DFT results

Formula; Symmetry; System; Functional; Remark; Result; experiment
K4Ce3TiS8; R-3m; -; HSE06; -; calculated bandgap 2.15 eV; -
monoclinic Ga₂TeS₂; #9; Mg on the Ga site (Mg(Ga)), Wyckoff position 4a at (0.15, 0.41, 0.48), chemical potentials most favourable to the defect; r2SCAN+rVV10 with HSE06 band edges; further charges may be stable; "formation energy E_f of the defect with charge +1 for a Fermi level at the top of the valence band 1.87 eV; formation energy E_f of the defect with charge 0 for a Fermi level at the top of the valence band 1.49 eV; formation energy E_f of the defect with charge -1 for a Fermi level at the top of the valence band 2.01 eV"; -
orthorhombic Nb₃V₃Sb₂; #25; -; r2SCAN; -; "electron occupation of the 4d subshell per niobium atom 4.5; occupied Nb 4d band center relative to the Fermi level -2.10 eV; electron occupation of the 3d subshell per vanadium atom 4.0; occupied V 3d band center relative to the Fermi level -1.28 eV; electron occupation of the 5s subshell per antimony atom 1.4; occupied Sb 5s band center relative to the Fermi level -10.73 eV"; -
cubic Zr₂Co; #227; -; r2SCAN; the magnetic order is undecided; net magnetization 0.00 Bohr magnetons per atom; -
rhombohedral TiSe₂; #166; -; r2SCAN+rVV10; -; "unscreened Drude plasma energy 1.59 eV; minimum principal-axis bare plasma energy ħω_p,min 0.45 eV; lowest plasmon excitation energy 6.86 eV; interband transition threshold 0.42 eV; quasi-static Q_LSPR (−ε_1/ε_2) at 633 nm 0.20; absorptance averaged over the solar spectrum in the opaque limit 60 %"; TiSe2 (P-3m1): plasma energy 0.992 eV (single crystal, in the basal plane, 300 K, Drude-Lorentz fit to infrared reflectance)
orthorhombic Mo₄W₃Al; #47; -; HSE06; -; mean atomic volume 15.4 Å3/atom; -
orthorhombic Ti₂TaNb₂B₆; #65; -; r2SCAN; -; "electron occupation of the 3d subshell per titanium atom 2.9; occupied Ti 3d band center relative to the Fermi level -2.16 eV; electron occupation of the 5d subshell per tantalum atom 3.9; occupied Ta 5d band center relative to the Fermi level -4.21 eV; electron occupation of the 4d subshell per niobium atom 4.1; occupied Nb 4d band center relative to the Fermi level -2.69 eV"; -
tetragonal CsCl₂F; #123; -; r2SCAN+rVV10; -; "EFG V_zz (Cs) 11.7 ×10²¹ V/m²; EFG asymmetry parameter η at the Cs site 0.00; unsigned quadrupole coupling constant (QCC) of Cs 0.970 MHz; maximum cesium nuclear quadrupole resonance (NQR) frequency 0.208 MHz; EFG V_zz (Cl) 50.6 ×10²¹ V/m²; EFG asymmetry parameter η at the Cl site 0.00"; -
orthorhombic Cr₂IrB₂; #63; -; r2SCAN; -; net magnetization 0.00 Bohr magnetons per atom; -
monoclinic Mn₄SiO₄(TeO₃)Br₂; #11; -; r2SCAN+U+rVV10; -; "⟨q_Bader⟩(Mn) 1.53 e; ⟨q_Bader⟩(Si) 3.30 e; ⟨q_Bader⟩(O) -1.47 e; ⟨q_Bader⟩(Te) 2.29 e; ⟨q_Bader⟩(Br) -0.69 e"; -
rhombohedral CaIn(BO₃)₂; #148; -; r2SCAN; -; "reflection dip wavelength λ_dip 510 nm; R_min at the reflectivity dip 4 %"; -
monoclinic CsRbAg₂HfSe₄; #3; -; r2SCAN+rVV10; -; "energy above the ground-state hull 2 meV per atom; E_coh per atom 3.96 eV atom⁻¹; ρ 5.66 g/cm3; formation enthalpy with spin-orbit coupling -1.129 eV atom⁻¹"; -
monoclinic Ca₈SnGe₂; #12; -; r2SCAN; -; "unscreened plasma frequency 1.69 eV; √⟨v_F²⟩ 2.71 ×10⁵ m/s; interconnect figure of merit ρλ 51.7 ×10⁻¹⁶ Ω m²; minimum plasma frequency 1.08 eV; largest intraband plasma frequency 1.98 eV; product of resistivity and electron mean free path along the most favourable axis 39.2 ×10⁻¹⁶ Ω m²"; -
orthorhombic Cs₂CdSnTe₄; #70; -; r2SCAN+rVV10; -; ΔH_f -0.81 eV atom⁻¹; -
cubic Sc₂RhPd; #225; -; r2SCAN; -; "average Bader volume of Sc 10.5 Å³; average Bader volume of Rh 24.7 Å³; average Bader volume of Pd 23.1 Å³"; -
Sr2In; Pnma; -; r2SCAN; -; "EFG V_zz (In) 12.2 ×10²¹ V/m²; EFG asymmetry parameter η at the In site 0.48; unsigned quadrupole coupling constant (QCC) of In 227 MHz; maximum indium nuclear quadrupole resonance (NQR) frequency 37.2 MHz"; -